Task: estimate the r²SCAN result for SrMg5Hg2 (space group Immm).
Answer: calculated energy band gap 0.00 eV

Task: estimate the HSE result for BaSrPtGe (space group R3m).
Answer: calculated energy band gap 0.00 eV

Task: estimate the HISS result for ZnGa2O4 (space group Imma).
Answer: calculated energy band gap 4.62 eV

Task: estimate the r2SCAN+U result for Ba2Ti3O8 (space group Pba2) (ISPIN = 1).
Answer: calculated energy band gap 4.28 eV

Q: What does r²SCAN give for Y4AlBi (space group F-43m)?
A: The calculated energy band gap is 0.00 eV.

Q: What does HSE give for Zn4Al3GaP4O4 (space group P1)?
A: The calculated energy band gap is 2.20 eV.

Q: What does HSE give for scheelite-type ScVO4 (space group I4_1/a)?
A: The calculated energy band gap is 4.11 eV.
Experiment gives ScVO4 (I41/amd) an optical gap of 3.49 eV (77 K, lowest band of the luminescence excitation spectrum).

Task: estimate the HSE result for K2Co(NO2)2Cl2 (space group P-1).
Answer: calculated energy band gap 3.48 eV

Q: What does HSE give for WTi4 (space group C2/m)?
A: The calculated energy band gap is 0.00 eV.

Task: estimate the HSE result for Rb2SiCl5F (space group I4mm).
Answer: calculated energy band gap 5.00 eV

Task: estimate the r2SCAN+rVV10 result for GaHPo (space group Cm).
Answer: calculated energy band gap 1.33 eV

Q: What does HSE give for YAg3PdO4 (space group Cmce)?
A: The calculated energy band gap is 1.41 eV.

Task: estimate the PBEsol+D3(BJ) result for SnPb3O4 (space group I4mm).
Answer: calculated energy band gap 1.24 eV

Q: What does HSE give for Cu2Co2TeO6 (space group C2/m)?
A: The calculated energy band gap is 1.88 eV.

Q: What does HSE give for NiRuTaO6 (space group Cmmm)?
A: The calculated energy band gap is 1.45 eV.

Q: What does PBEsol+DMFT give for VPtSe2Te2 (space group P-3m1)?
A: The calculated energy band gap is 0.00 eV.